formula	unit cell volume (experimental)
ZrS2 (CdI2 type, P-3m1, Z = 1)	68.61 Å³, or 22.87 Å³ per atom
BaNaH3Pd (P63/mmc, Z = 2, single crystal, 150 K, single-crystal X-ray diffraction)	192.1 Å³, or 16.01 Å³ per atom